Calculations on rutile RuO2 (+3% (001) biaxial strain, out-of-plane dimension fixed) with DFT-PBEsol yield a DOS within ~0.2 eV of EF of 0.658 states/eV per atom, an isotropically averaged Drude plasma energy of 3.489 eV, a Drude ħω_p (ab-plane component) of 3.473 eV, a free-carrier plasma energy in the c direction of 3.522 eV, a bulk resistivity × MFP, directional mean of 11.85 10⁻¹⁶ Ω m² and an in-plane ρλ product of 12.21 10⁻¹⁶ Ω m². Experiment gives unstrained RuO2 (P42/mnm) a plasma energy of 5.22 eV (Drude term of Drude-Lorentz fit, bulk) and a plasma energy of 3.16 eV (in the basal plane, reflectivity).
With DFT-PBEsol, we obtain for LaAg in Pm-3m (on the lattice of ScAg) a DOS within ~0.2 eV of EF of 0.981 states/eV per atom, a ⟨vF⟩ of 5.887 10⁵ m/s, an isotropically averaged Drude plasma energy of 7.438 eV and a bulk resistivity × MFP, directional mean of 6.137 10⁻¹⁶ Ω m².
With PBE+D3(BJ), we obtain for hexagonal MgCu2 in P6/mmm (lattice fixed to that of LaCu2) a DOS within ~0.2 eV of EF of 0.358 states/eV per atom and a ⟨vF⟩ of 9.440 10⁵ m/s.
Calculations on orthorhombic CoNi2Si6 in Immm with DFT (LDA) yield a DOS within ~0.2 eV of EF of 0.155 states/eV per atom.
Calculations on orthorhombic Ag3Cu3Sn2 in Pmm2 (under biaxial strain of +2% in the (001) plane) with DFT-PBEsol yield a DOS within ~0.2 eV of EF of 0.262 states/eV per atom and an avg. in-plane stress (+ = tension) of 2.124 GPa.
With DFT-PBEsol, we obtain for rhombohedral Li3Al2 in R-3m a DOS within ~0.2 eV of EF of 0.193 states/eV per atom, an isotropically averaged Drude plasma energy of 5.324 eV, a Drude ħω_p (ab-plane component) of 5.452 eV, a free-carrier plasma energy in the c direction of 5.058 eV, a bulk resistivity × MFP, directional mean of 16.48 10⁻¹⁶ Ω m² and an in-plane ρλ product of 15.48 10⁻¹⁶ Ω m².
With revPBE, we obtain for NaCl-type ZrB (lattice fixed to that of ZrC) a DOS within ~0.2 eV of EF of 0.515 states/eV per atom and a ⟨vF⟩ of 6.936 10⁵ m/s.
Calculations on TiRu2Al in P4/mmm with BLYP yield a DOS within ~0.2 eV of EF of 0.568 states/eV per atom and a ⟨vF⟩ of 4.414 10⁵ m/s.
Calculations on hexagonal MoP in P-6m2 (at 4 gigapascals) with DFT-PBEsol yield a DOS within ~0.2 eV of EF of 0.370 states/eV per atom, a ⟨vF⟩ of 6.496 10⁵ m/s, an isotropically averaged Drude plasma energy of 5.648 eV, a Drude ħω_p (ab-plane component) of 5.342 eV, a free-carrier plasma energy in the c direction of 6.214 eV and a bulk resistivity × MFP, directional mean of 10.94 10⁻¹⁶ Ω m².
With rev-vdW-DF2, we obtain for trigonal Pd2In3 in P-3m1 a DOS within ~0.2 eV of EF of 0.312 states/eV per atom.
Calculations on bcc V (under biaxial strain of -1% in the (001) plane) with DFT-PBEsol yield a DOS within ~0.2 eV of EF of 1.691 states/eV per atom, a ⟨vF⟩ of 4.121 10⁵ m/s, an isotropically averaged Drude plasma energy of 8.473 eV, a Drude ħω_p (ab-plane component) of 8.511 eV, a free-carrier plasma energy in the c direction of 8.396 eV and a bulk resistivity × MFP, directional mean of 3.355 10⁻¹⁶ Ω m². Experiment gives unstrained V (Im-3m) a plasma energy of 5.29 eV (from infrared Drude fit, optical) and a plasma energy of 4.92 eV (from infrared Drude fit, optical).
With DFT-PBEsol, we obtain for WTaGe2Si2 in P4mm a DOS within ~0.2 eV of EF of 0.241 states/eV per atom, a Hill shear modulus of 157.6 GPa, a modulus of elasticity (Hill average) of 372.0 GPa, a single-crystal elastic constant C11 of 325.4 GPa, a single-crystal elastic constant C12 of 141.2 GPa and a single-crystal elastic constant C13 of 97.51 GPa.
Calculations on monoclinic WMo in P2_1/m with DFT-PBE yield a DOS within ~0.2 eV of EF of 0.514 states/eV per atom and a ⟨vF⟩ of 7.403 10⁵ m/s.
With DFT-PBEsol, we obtain for tetragonal InGaTe2 in P4/mmm (remark: doubtful) a DOS within ~0.2 eV of EF of 0.451 states/eV per atom and a ⟨vF⟩ of 7.934 10⁵ m/s.
Calculations on beta-Sn in I4_1/amd (under biaxial strain of +2.4% in the (001) plane) with DFT (r2SCAN) yield a DOS within ~0.2 eV of EF of 0.460 states/eV per atom, a ⟨vF⟩ of 13.34 10⁵ m/s, an isotropically averaged Drude plasma energy of 9.030 eV, a Drude ħω_p (ab-plane component) of 9.298 eV, a free-carrier plasma energy in the c direction of 8.468 eV and a bulk resistivity × MFP, directional mean of 8.701 10⁻¹⁶ Ω m².
With DFT-PBEsol, we obtain for D019 Ti3Sn in P63/mmc a DOS within ~0.2 eV of EF of 1.028 states/eV per atom.